First-principles data

Crystal, Symmetry, System, experiment, Theory, Remark, Result
TaLaB4, No. 191, -, -, r2SCAN, -, formation energy -0.63 eV per atom
AlPd2Y (10-10), No. 194, "outermost layer a half-occupied layer of Al, subsurface YPd2", -, r2SCAN, -, surface energy 1.56 J/m²
C2H5Cl, No. 14, -, -, r2SCAN+rVV10 shifted to the HSE06 gap, -, onset of direct absorption at 1 per μm 7.48 eV; calculated onset above band gap 0.29 eV; onset of direct absorption at 10 per μm 8.46 eV; direct absorption at 589 nm 0.00 per μm; efficiency of an ideal solar cell 0.5 μm thick by direct absorption 0.0 %
frankdicksonite (barium fluoride), -, missing Ba atom, -, r2SCAN with HSE06 band edges, further charges may be stable, unpaired electrons (charge -1) 1; unpaired electrons (charge -2) 0.00
C15 CaNi2, Fd-3m, -, -, r2SCAN, -, interband ε2 (0.5 eV) 59; interband ε2 (0.75 eV) 55; interband ε2 (1 eV) 47; interband ε2 (1.25 eV) 30; interband ε2 (1.5 eV) 25; interband ε2 (2 eV) 16
RuAg2Zn5, I4/mmm, -, -, r2SCAN, -, colour CIELAB (L*) 74; colour CIELAB (a*) 4; colour CIELAB (b*) -5; colour CIELAB (C*) 7
AgLa2Si3, No. 187, -, -, r2SCAN+SOC, -, density of states within about 0.2 eV of the Fermi level 0.521 states/eV per atom
LaCuO3, Pm-3m, -, LaCuO3 (P4/mmm): volume = 11.59 Å³/atom (diffraction), r2SCAN, -, volume 11.3 Å³ per atom
ordered CdTe0.5Se0.5, No. 115, -, -, SCAN, -, mean electron effective mass 0.08 electron masses
Sr3Si4P6, No. 11, -, -, r2SCAN, -, volume 22.6 Å³ per atom
CaAg, Pm-3m, -, -, HSE12s+SOC, -, bulk modulus 33 GPa
Pa2YS3, No. 139, -, -, r2SCAN, -, net spin moment (with spin-orbit coupling) 0.00 μB per formula unit
InRh3Ca2, No. 166, -, -, r2SCAN, -, absorption of a small sphere in water (400 to 700 nm) 23 μm²/μm³; absorption of a small sphere in water (700 to 1350 nm) 4.8 μm²/μm³
Pb2AgTlCl6, No. 146, -, -, r2SCAN+rVV10, -, electron mass (in the ab plane) 1.4 m_e; electron mass (along c) 1.5 m_e
6H SiC(0001)B/orthorhombic LaYO3(110) junction, -, -, -, r2SCAN+rVV10, -, work of separation 2.54 J/m²; shortest distance across 1.61 Å; interface dipole 3.11 eV
anti-K2NiF4-type Bi2Ca4O, -, -, -, r2SCAN+rVV10, -, powder d 0.00 pm/V; largest d with pump and harmonic polarised alike 0.00 pm/V
YNb3S6, P63/mcm, at 300 K, -, r2SCAN, -, lattice thermal conductivity within one 100 nm grain (a) 8.0 W/(m K); lattice thermal conductivity within one 100 nm grain (b) 8.0 W/(m K); lattice thermal conductivity within one 100 nm grain (c) 3.3 W/(m K)
Sc24KTe27, No. 12, -, -, r2SCAN+rVV10, with most of the surface rearranged, elongation of the equilibrium shape 1.12; flatness of the equilibrium shape 1.01; share of the equilibrium shape on its main form of face 31 %; mean surface energy of the equilibrium shape 0.76 J/m²; formation energy of a 5 nm particle -1.218 eV per atom; sphericity of the equilibrium shape 0.94
OsNdSi3, No. 107, -, -, r2SCAN, "metallic, and in good metals electrons carry most of the heat", bulk over shear modulus 1.88; longitudinal sound speed 5.33 km/s; transverse sound speed 2.97 km/s; mean sound speed 3.31 km/s; Debye temperature 377 K; minimum lattice thermal conductivity 0.92 W/(m K)
fluorite-type lanthanum dihydride, -, -, -, r2SCANh, -, net magnetic moment 0.00 μB per atom
SnRb2TeS5, No. 36, -, -, r2SCAN+rVV10, -, energy above hull 34 meV/atom; cohesive energy 3.29 eV/atom; density 3.66 g/cm³; formation energy with spin-orbit coupling -0.728 eV/atom
Cu2NiY8, No. 12, -, -, r2SCAN, -, largest spin moment within a sphere 0.54 μB
InTa4C2As, No. 187, -, -, r2SCAN, -, reflectance (450 nm) 48 %; reflectance (550 nm) 48 %; reflectance (633 nm) 47 %; reflectance (650 nm) 48 %
AlPtTh, No. 189, -, -, r2SCAN, -, states at the Fermi level per eV per atom of its element (Th 6d) 0.42; states at the Fermi level per eV per atom of its element (Th 5f) 0.13; states at the Fermi level per eV per atom of its element (Pt 5d) 0.095; states at the Fermi level per eV per atom of its element (Al 3p) 0.20